Simulation summary

With HSE06 + spin-orbit coupling, we obtain for alpha-BaZn2As2 (Pnma) a relaxation-time-normalized electrical conductivity of the undoped crystal at 600 K of 0.0029 ×10¹⁸ per Ω m s and a relaxation-time-normalized electrical conductivity of the undoped crystal at 900 K of 0.057 ×10¹⁸ per Ω m s. Calculations on tricadmium silicate (No. 129) with DFT (r2SCAN) yield a specific heat cv at 298 K of 0.388 J/(g K). Calculations on N2SSbTi4 (No. 187) with SCAN yield a mean atomic volume of 13 Å^3/atom. Calculations on FeB-type manganese monoboride (No. 62) with DFT (r2SCAN) yield a single-crystal elastic constant C11 of 406 GPa, a single-crystal elastic constant C12 of 182 GPa, a single-crystal elastic constant C13 of 151 GPa, a single-crystal elastic constant C22 of 560 GPa, a single-crystal elastic constant C23 of 143 GPa and a single-crystal elastic constant C33 of 549 GPa. With r2SCAN+rVV10, we obtain for P4/mmm Sr2Nb5O9(001) on Pnma PbCl2(100) (remark: this method failed a lab check: work of separation) a W_sep of 1.07 J/m². With DFT (r2SCAN), we obtain for Bi3Sb3Zr10 (No. 189) a Fermi-level density of states g(EF) in the presence of SOC of 0.80 per eV per atom. With OFR2, we obtain for CrMn3S6 (No. 148) a density of states N(E) averaged over approximately EF ± 0.4 eV of 0.569 states/eV per atom, a spin polarization P close to the Fermi level of -14.23 % and a maximum local spin moment of 2.508 μ_B. Calculations on the (001) face of Cu3PSSe3 (No. 8) (top layer a half layer of Cu, then 2 Se, from the bulk band edges) with hybrid DFT (HSE06) yield a surface IP of 4.9 eV. With HISS, we obtain for wurtzite zinc sulphide a bulk elastic modulus of 81 GPa. In the lab, it shows a bulk modulus of 80 GPa (energy-dispersive x-ray diffraction in a diamond anvil cell). Calculations on the vacancy-In pair (V_Ga–In_Ga) in wurtzite gallium nitride with DFT (r2SCAN) (remark: In_Ga–v_Ga can rearrange into a lower defect) yield a minimum computed energy of the pair at 4.5 Å relative to the pair at its shortest separation (total charge -3) of 0.00 eV. Calculations on BaCoRuGe2 (I-4m2) with DFT (r2SCAN) yield a bulk elastic modulus of 65 GPa. With r2SCAN shifted to the HSE06 gap + spin-orbit coupling, we obtain for yttrium oxytelluride (No. 194) a theoretical energy difference ΔE (absorption onset minus band gap) of 0.98 eV, a direct optical absorption onset E_onset at 10 μm⁻¹ of 3.51 eV, an optical absorption coefficient for vertical transitions at a wavelength of 589 nm of 0.81 per μm and a photovoltaic efficiency limit of a 0.5 μm film from direct optical transitions of 11.4 %. Calculations on Mg3FeAl12Si4O24(BO3)4 (Pm) with r2SCAN+U shifted to the HSE06 gap yield a 589 nm index of refraction with vibration direction nearly normal to (001) of 1.60, a refractive index at 589 nm for light polarized along b of 1.62 and a RI at 589 nm (vibration direction 3° from a) of 1.63. With PET-OMAD-S (machine-learned potential), we obtain for Cu2GaSe4Tl (No. 82) a bulk elastic modulus of 60 GPa. Calculations on K2MgZn2Se4 (C2/m) (at 300 K) with r2SCAN+rVV10 yield a κL,a of 0.75 W/mK, a κ_lat (b axis) of 1.3 W/mK and a κph ∥ c of 0.58 W/mK. Calculations on BaSc3(BO3)4 (R32) with DFT (r2SCAN) yield a mean phonon frequency of 488 cm^-1, a Debye temperature from the first moment of the phonon density of states of 937 K, a largest gap in the phonon spectrum of 176 cm^-1, a vibrational energy at 0 K of 90.8 meV per atom and a specific heat cv at 298 K of 0.652 J/(g K). With DFT (r2SCAN), we obtain for the (110) surface of Y12Ni6Pb (Im-3) (ending in half a plane of Pb over YNi) a mean tensile surface stress (τ11 + τ22)/2 of 0.4 N/m. With vdW-DF2, we obtain for a Ga substitutional on Ge (Ga_Ge) (next to 2 S and 4 Se) in ordered Sn0.5Ge0.5S0.25Se1.75 (No. 6) (site fraction 1/4) a theoretical energy gap between occupied and unoccupied states of 0.000 eV. Calculations on the (110) surface of Y2Rh3Ge5 (Ibam) (ending in Ge over 2 Rh and, on the other side, ending in Y over 2 Ge) with DFT (r2SCAN) yield a mean surface energy γ of 1.42 J/m² and a mean tensile surface stress τ (in-plane average) of 1.8 N/m. Calculations on Co4Ge4Sc2Zr (No. 71) with DFT (r2SCAN) yield a magnetic moment of 0.0 Bohr magnetons per atom. Calculations on tetragonal BaTiO3(210)/cubic Li3Sb(111) with r2SCAN+rVV10 yield a W_sep of 1.28 J/m², a shortest interatomic distance across the interface of 1.89 Å and an interfacial dipole shift of -1.98 eV. Calculations on Mn3Al9Ge (P63/mmc) with DFT (r2SCAN) yield an absolute value of eQV_zz/h at the germanium nucleus of 63.3 MHz and a highest pure quadrupole resonance frequency of germanium of 10.5 MHz. Calculations on tungsten bronze K2LaO15Ta5 with hybrid DFT (HSE06) yield a theoretical band-gap energy of 4.1 eV. With DFT (r2SCAN), we obtain for Ir6MnV3 (No. 11) a mean atomic volume of 14 Å^3/atom. With r2SCAN+rVV10, we obtain for Bi4In4Sr3 (No. 71) an ε″ (interband, 0.5 eV) of 34, an ε″ (interband, 0.75 eV) of 34, an ε″ (interband, 1 eV) of 27, an ε″ (interband, 1.25 eV) of 29, an ε″ (interband, 1.5 eV) of 23 and an ε″ (interband, 2 eV) of 21. Calculations on a neutral Cs vacancy in Cs2PbCl6 (P-3) (27-atom cell) with PBEsol+D3 yield a net spin magnetization integrated over the cell of 0.993 μ_B and a maximum local spin moment of 0.094 μ_B. With r2SCAN+rVV10, we obtain for zincblende magnesium selenide a relative energy of the rock-salt structure of -24 meV per atom. Calculations on pyrite-type rhodium diselenide with SCAN yield a spin moment at the Rh site of 0.00 μ_B. Calculations on AuInSr2 (No. 123) with DFT (r2SCAN) yield a lightness (L*) of 76, a CIE 1976 a* coordinate of 5, a b* of 3 and a chroma (C*ab) of 6. Calculations on AlF5Mg (No. 15) with r2SCAN shifted to the HSE06 gap yield a refractive index at 589 nm nearly parallel to a* of 1.37, a refractive index at 589 nm for light polarized along b of 1.38 and an index of refraction at 589 nm for light polarized 5° from the c-axis of 1.38. Calculations on an As vacancy (V_As) in ordered MgSiAs0.5P1.5 (No. 5) with r2SCAN with HSE06 band edges yield a (0/−) charge transition level above the VBM of 1.30 eV and a (0/−) charge transition level below the CBM of 0.63 eV. With DFT (PBEsol), we obtain for NbTaWMo (Pmmm) a bulk resistivity at room temperature of 4 micro-ohm cm.